We ran r²SCAN, from the optical spectrum on YIr3B (yttrium iridium boride) [Pm-3m] and found that its plasma energy of the free electrons is 4.04 eV.
When TaSe4 (tantalum selenide) [Cccm] is calculated with r²SCAN, from the optical spectrum, the plasma energy of the free electrons is 2.43 eV.
When BaCd2In2 [I4/mmm] is calculated with r²SCAN, from the optical spectrum, the plasma energy of the free electrons is 5.48 eV.
When BaPd2Ge2 (barium palladium germanide) [I4/mmm] (wavelength: 633, thickness: 10) is calculated with PBEsol, from the optical spectrum, the plasma energy of the free electrons is 4.88 eV.
When BaMgGa3 intermetallic [I-4m2] is calculated with r²SCAN, from the optical spectrum, the plasma energy of the free electrons is 4.05 eV.
When ordered Ta0.4Nb0.6 [I4/mmm] is calculated with r²SCAN, from the optical spectrum, the plasma energy of the free electrons is 8.40 eV.
We ran r²SCAN, from the optical spectrum on Ru3AlC (ruthenium aluminum carbide) [Pm-3m] and found that its plasma energy of the free electrons is 4.05 eV.
We ran r²SCAN, from the optical spectrum on IrB [P-6m2] and found that its plasma energy of the free electrons is 5.21 eV.
When PbBiTe (lead bismuth telluride) [P3m1] is calculated with r²SCAN+rVV10, from the optical spectrum, the plasma energy of the free electrons is 9.86 eV.
When LiRuAl2 intermetallic [Fm-3m] is calculated with r²SCAN, from the optical spectrum, the plasma energy of the free electrons is 6.59 eV.
When PdTe2 [P-3m1] is calculated with r²SCAN+rVV10, from the optical spectrum, the plasma energy of the free electrons is 5.64 eV. In experiments on PdTe2 (P-3m1), the plasma energy is 4.5 eV (roughly, in the basal plane, at a low temperature, from the optical conductivity's spectral weight, on a single crystal).
When SrBe2Ge2 (strontium beryllium germanide) [P4/nmm] is calculated with r²SCAN, from the optical spectrum, the plasma energy of the free electrons is 5.22 eV.
When L21 ScPt2In is calculated with r²SCAN, from the optical spectrum, the plasma energy of the free electrons is 6.45 eV.
When Sc3HfSe5 (scandium hafnium selenide) [Cm] is calculated with r²SCAN+rVV10, from the optical spectrum, the plasma energy of the free electrons is 3.81 eV.
We ran r²SCAN, from the optical spectrum on Pd2SbPo [P-6m2] and found that its plasma energy of the free electrons is 6.08 eV.
We ran r²SCAN, from the optical spectrum on Ca2Pt2Ge (calcium platinum germanide) [C2/c] and found that its plasma energy of the free electrons is 3.59 eV.
We ran r²SCAN, from the optical spectrum on Mo2ReSiC [Cmcm] and found that its plasma energy of the free electrons is 4.61 eV.
We ran r²SCAN+rVV10, from the optical spectrum on InTaSe2 (indium tantalum selenide) [P-6m2] and found that its plasma energy of the free electrons is 3.55 eV.
We ran PBEsol, from the optical spectrum on Sc2TiPt3 [P-3m1] (wavelength: 633, thickness: 10) and found that its plasma energy of the free electrons is 5.10 eV.
When Zr3InN (zirconium indium nitride) [Cmcm] (wavelength: 633, thickness: 10) is calculated with PBEsol, from the optical spectrum, the plasma energy of the free electrons is 3.52 eV.
We ran r²SCAN, from the optical spectrum on Lu3Ir2Ge3 (lutetium iridium germanide) [Cmcm] and found that its plasma energy of the free electrons is 3.20 eV.
We ran r²SCAN, from the optical spectrum on Ca3Hg2 intermetallic [P4/mbm] and found that its plasma energy of the free electrons is 4.10 eV.
When CuAuAl4 [I41/amd] is calculated with r²SCAN, from the optical spectrum, the plasma energy of the free electrons is 7.23 eV.
When BaZn2Al2 intermetallic [P4/nmm] is calculated with r²SCAN, from the optical spectrum, the plasma energy of the free electrons is 5.23 eV.